Formula  Symmetry  Case  Functional  Remark  Result  experimental value
stibivanite (VSb2O5)  C2/c  -  r2SCAN+U  -  volume 15.1 Å³/atom  volume 14.76 Å³/atom (diffraction)
Ca₄Ni₃C₅  No. 12  p-type carriers  HSE06 with spin–orbit coupling  -  Seebeck coefficient at 300 K (doping 1e+20 per cm³) 0 μV/K; Seebeck coefficient at 300 K (doping 1e+21 per cm³) -2 μV/K  -
ZnFeAlO4  Imma  at 300 K  r2SCAN+U  -  median free path (heat carriers) 130 nm; median speed (heat carriers) 4.1 km/s; median lifetime (heat carriers) 28 ps  -
AlPaTiO₆  No. 163  -  DFT-r2SCAN  -  energy above hull 14 meV/atom; cohesive energy 7.03 eV/atom; density 6.54 g/cm³; formation energy with spin-orbit coupling -3.524 eV/atom  -
YZnIn  No. 44  -  DFT-r2SCAN  -  mean interband ε2 from 800 to 2500 nm 29  -
Ca2Cu5Au12  R-3m  -  DFT-r2SCAN  -  interband ε2 (0.5 eV) 89; interband ε2 (0.75 eV) 38; interband ε2 (1 eV) 23; interband ε2 (1.25 eV) 22; interband ε2 (1.5 eV) 17; interband ε2 (2 eV) 7.9  -
CaAgP  No. 62  -  DFT-r2SCAN  -  mean Bader charge (Ca) 1.41 e; mean Bader charge (Ag) -0.07 e; mean Bader charge (P) -1.34 e  -
CsMg₄PAs₂  No. 123  +1% (100) biaxial strain  DFT-r2SCAN  -  calculated band gap 1.74 eV  -
FeAsSe  P21/c  -  r2SCAN with spin–orbit coupling  The undoped crystal's own electrons and holes change the coefficient by 10 μV/K or more up to 10¹⁹ per cm³ at 600 K and up to 10²⁰ at 900 K, and the second set's often at heavier doping and lower temperature too. Those values, of which some even have their sign reversed, hang on the gap, and on giving electrons and holes the same relaxation time. r2SCAN usually makes a gap too narrow  undoped Seebeck coefficient (best conducting, 300 K) 172 μV/K; undoped Seebeck coefficient (best conducting, 600 K) -52 μV/K; undoped Seebeck coefficient (best conducting, 900 K) -135 μV/K; undoped Seebeck coefficient (second, 300 K) 174 μV/K; undoped Seebeck coefficient (second, 600 K) 92 μV/K; undoped Seebeck coefficient (second, 900 K) 31 μV/K  -
Ag₂CrO₄  No. 62  -  revPBE  it relaxed far from the starting structure  energy of formation -1.01 eV/atom  formation enthalpy -712 kJ/mol (298 K)
Li₄V₂OF₇  No. 8  -  r2SCAN+U shifted to the HSE06 gap  -  refractive index at long wavelengths 1.86; electronic permittivity 3.48; birefringence at long wavelengths 0.898; birefringence at 589 nm 1.181; onset of direct absorption at 1 per μm 1.36 eV  -
SrBi₂OsO₈  No. 65  -  DFT-HSE06  -  calculated band gap 0.48 eV  -